First-principles data

wurtzite CdSe (P6$_3$mc)
functional: r2SCAN and r2SCAN+rVV10
high-frequency dielectric constant: 6.36
phonon contribution to the static permittivity: 3.23
refractive index n: 2.52
birefringence Δn: 0.017
reflectance R (hν < E$_g$): 0.187
electronic part of the polarisability (α$_{el}$): 8.70 Å³ per formula unit
expt.: electronic permittivity 5.8 (optical dielectric constant), refractive index 2.6 (300 K, near band gap, long-wavelength side), size of the birefringence 0.0195 (single crystal, at 2600 nm)

Sn$_3$(PO$_4$)F$_3$ (R3)
functional: DFT (r2SCAN)
high-frequency dielectric constant: 3.37
phonon contribution to the static permittivity: 12.6
refractive index n: 1.84
birefringence Δn: 0.005
reflectance R (hν < E$_g$): 0.087
electronic part of the polarisability (α$_{el}$): 20.2 Å³ per formula unit
expt.: size of the birefringence 0.027 (at 546 nm, polarizing microscope with Berek compensator)

Y$_2$Ni$_2$O$_7$ (Fd$\bar{3}$m)
functional: r2SCAN+U
high-frequency dielectric constant: 10.5
phonon contribution to the static permittivity: 8.75
refractive index n: 3.25
birefringence Δn: 0.000
reflectance R (hν < E$_g$): 0.280
electronic part of the polarisability (α$_{el}$): 21.4 Å³ per formula unit

SbAsS$_3$ (Pnma)
functional: r2SCAN and r2SCAN+rVV10
remark: has imaginary modes
high-frequency dielectric constant: 11.0
refractive index n: 3.32
birefringence Δn: 1.075
reflectance R (hν < E$_g$): 0.288
electronic part of the polarisability (α$_{el}$): 21.7 Å³ per formula unit
maximum polar LO phonon wavenumber: 386 1/cm

Ba$_5$Ti$_2$N$_6$ (P$\bar{1}$)
functional: hybrid DFT (HSE06)
high-frequency dielectric constant: 6.03
refractive index n: 2.46
birefringence Δn: 0.078
reflectance R (hν < E$_g$): 0.177
electronic part of the polarisability (α$_{el}$): 39.1 Å³ per formula unit

CdI2-type GeI$_2$ (P$\bar{3}$m1)
functional: r2SCAN and r2SCAN+rVV10
high-frequency dielectric constant: 7.36
phonon contribution to the static permittivity: 35.1
refractive index n: 2.71
birefringence Δn: 0.589
reflectance R (hν < E$_g$): 0.213
electronic part of the polarisability (α$_{el}$): 17.3 Å³ per formula unit

Nb$_2$Co$_2$InSb (I$\bar{4}$2d)
functional: hybrid DFT (HSE06)
high-frequency dielectric constant: 21.1
refractive index n: 4.60
birefringence Δn: 0.017
reflectance R (hν < E$_g$): 0.413
electronic part of the polarisability (α$_{el}$): 21.6 Å³ per formula unit

Gd3VO7 (C2221)
functional: hybrid DFT (HSE06)
high-frequency dielectric constant: 4.88
refractive index n: 2.21
birefringence Δn: 0.056
reflectance R (hν < E$_g$): 0.142
electronic part of the polarisability (α$_{el}$): 19.5 Å³ per formula unit

Sr2PrSbO6 (P21/c)
functional: hybrid DFT (HSE06)
high-frequency dielectric constant: 3.63
refractive index n: 1.90
birefringence Δn: 0.012
reflectance R (hν < E$_g$): 0.097
electronic part of the polarisability (α$_{el}$): 16.7 Å³ per formula unit

BaCuF$_5$ (Immm)
functional: hybrid DFT (HSE06)
high-frequency dielectric constant: 2.67
refractive index n: 1.63
birefringence Δn: 0.236
reflectance R (hν < E$_g$): 0.058
electronic part of the polarisability (α$_{el}$): 8.20 Å³ per formula unit

La$_3$MnGaS$_7$ (P6$_3$)
functional: hybrid DFT (HSE06)
high-frequency dielectric constant: 6.26
refractive index n: 2.50
birefringence Δn: 0.019
reflectance R (hν < E$_g$): 0.184
electronic part of the polarisability (α$_{el}$): 42.1 Å³ per formula unit

YTeO$_3$(NO$_3$) (Cmce)
functional: hybrid DFT (HSE06)
high-frequency dielectric constant: 3.16
refractive index n: 1.78
birefringence Δn: 0.075
reflectance R (hν < E$_g$): 0.078
electronic part of the polarisability (α$_{el}$): 12.8 Å³ per formula unit

MgHgSi2As4 (I-4)
functional: r2SCANh
high-frequency dielectric constant: 10.63
frequency of the softest optical mode at the Brillouin-zone center: 50 1/cm
highest zone-centre vibrational frequency including the LO shift: 412 1/cm